Laboratory data

[measured] IrO2 (rutile, P42/mnm, Z = 2, 300 K, synchrotron powder XRD): cell volume = 64 Å³
[measured] K2Sr(SO4)2 (kalistrontite, R-3m, hexagonal axes, Z = 3): cell volume = 539 Å³